Computed values

Q: What does r²SCAN+rVV10 shifted to the HSE06 gap give for C3H10CaCl2N2O4 (P-1, No. 2)?
A: The refractive index at 589 nm (at 39° from b) is 1.53, the refractive index at 589 nm (at 35° from a) is 1.63 and the refractive index at 589 nm (at 7° from c) is 1.68.

Task: estimate the r²SCAN shifted to the HSE06 gap result for K5H3S5O14 (C2/m, No. 12).
Answer: refractive index at 589 nm (along c) 1.55, refractive index at 589 nm (along b) 1.58 and refractive index at 589 nm (perpendicular to the bc plane) 1.61

Q: What does r²SCAN+rVV10 shifted to the HSE06 gap give for Tl2SHBr (P2_1/m, No. 11)?
A: The refractive index at 589 nm (at 8° from a) is 2.59, the refractive index at 589 nm (nearly perpendicular to the ab plane) is 2.73 and the refractive index at 589 nm (along b) is 2.88.

Q: What does r²SCAN+U shifted to the HSE06 gap give for Co15O28 (P-1, No. 2)?
A: The refractive index at 589 nm (at 52° from a) is 2.58, the refractive index at 589 nm (at 40° from a) is 3.65 and the refractive index at 589 nm (at 36° from c) is 3.87.

Q: What does r²SCAN+rVV10 shifted to the HSE06 gap give for CdN2H6Cl2 (C2/m, No. 12)?
A: The refractive index at 589 nm (at 17° from a) is 1.68, the refractive index at 589 nm (along b) is 1.73 and the refractive index at 589 nm (at 18° from c) is 1.74.
In the lab, CdN2H6Cl2 (Cmm2) shows a refractive index of 1.656 (at 589 nm, least principal value, grain immersion in white light).

Q: What does r²SCAN shifted to the HSE06 gap give for TlAtO3 (R3m, No. 160)?
A: The refractive index at 589 nm (across c) is 2.73 and the refractive index at 589 nm (along c) is 2.50.

Q: What does r²SCAN shifted to the HSE06 gap give for BaP2TeO8 (R32, No. 155)?
A: The refractive index at 589 nm (across c) is 1.95 and the refractive index at 589 nm (along c) is 1.99.

Task: estimate the r²SCAN+rVV10 shifted to the HSE06 gap result for Ag2BaS2 (I4_1/amd, No. 141).
Answer: refractive index at 589 nm (across c) 2.46 and refractive index at 589 nm (along c) 2.50

Q: What does r²SCAN+rVV10 shifted to the HSE06 gap give for SnS (P-1, No. 2)?
A: The refractive index at 589 nm (at 36° from b) is 4.35, the refractive index at 589 nm (at 48° from c) is 4.64 and the refractive index at 589 nm (at 31° from a) is 5.02.

Q: What does r²SCAN shifted to the HSE06 gap give for PuCrNaO6 (P2_1/c, No. 14)?
A: The refractive index at 589 nm (at 38° from c) is 1.91, the refractive index at 589 nm (along b) is 2.10 and the refractive index at 589 nm (at 45° from a) is 2.20.

Task: estimate the r²SCAN shifted to the HSE06 gap result for BaRh2Se4O12 (P2/c, No. 13).
Answer: refractive index at 589 nm (at 16° from c) 2.09, refractive index at 589 nm (at 57° from a) 2.14 and refractive index at 589 nm (along b) 2.19

Task: estimate the r²SCAN+rVV10 shifted to the HSE06 gap result for CsBr4Cl (I4_1/amd, No. 141).
Answer: refractive index at 589 nm (across c) 4.60 and refractive index at 589 nm (along c) 1.64

Q: What does r²SCAN+rVV10 shifted to the HSE06 gap give for C5H8CuO5 (P2_1/c, No. 14)?
A: The refractive index at 589 nm (nearly perpendicular to the bc plane) is 1.54, the refractive index at 589 nm (along b) is 1.69 and the refractive index at 589 nm (at 8° from c) is 1.70.

Q: What does r²SCAN+rVV10 shifted to the HSE06 gap give for Se (C222_1, No. 20)?
A: The refractive index at 589 nm (along a) is 3.55, the refractive index at 589 nm (along b) is 3.04 and the refractive index at 589 nm (along c) is 3.73.
In the lab, Se (P3121) shows a refractive index of 2.5 (in the basal plane, 300 K). In the lab, Se (trigonal, class 32, P3121) shows a refractive index of 3.573 (single crystal, at 1150 nm, along c).

Q: What does r²SCAN shifted to the HSE06 gap give for TiVS3 (R-3)?
A: The refractive index at 589 nm (across c) is 2.76 and the refractive index at 589 nm (along c) is 3.42.

Q: What does r²SCAN+U shifted to the HSE06 gap give for MoBaF6 (P-1, No. 2)?
A: The refractive index at 589 nm (at 42° from c) is 1.62, the refractive index at 589 nm (at 37° from b) is 1.67 and the refractive index at 589 nm (at 45° from a) is 1.70.